Computed values

- C$_6$TiV$_5$ (C2/m): DFT-r2SCAN bulk modulus 312 GPa
- PtSnTe$_6$Ti (P3m1): rVV10 bulk modulus 39 GPa
- SrCaHf7O16 (R3): DFT-r2SCAN bulk modulus 196 GPa
- Na$_3$Te$_4$V (P-43m): DFT-PBEsol bulk modulus 6 GPa
- Sc4AuZn3 (P4/mmm): DFT-r2SCAN bulk modulus 90 GPa
- O$_4$RuTi (Cmmm): DFT-r2SCAN bulk modulus 252 GPa
- AlC$_3$Ti$_2$V$_2$ (P6$_3$/mmc): DFT-r2SCAN bulk modulus 210 GPa
- copper indium disulfide (Pnma): DFT-PBEsol bulk modulus 79 GPa; vs experiment: CuInS2 (I-42d): bulk modulus = 75 GPa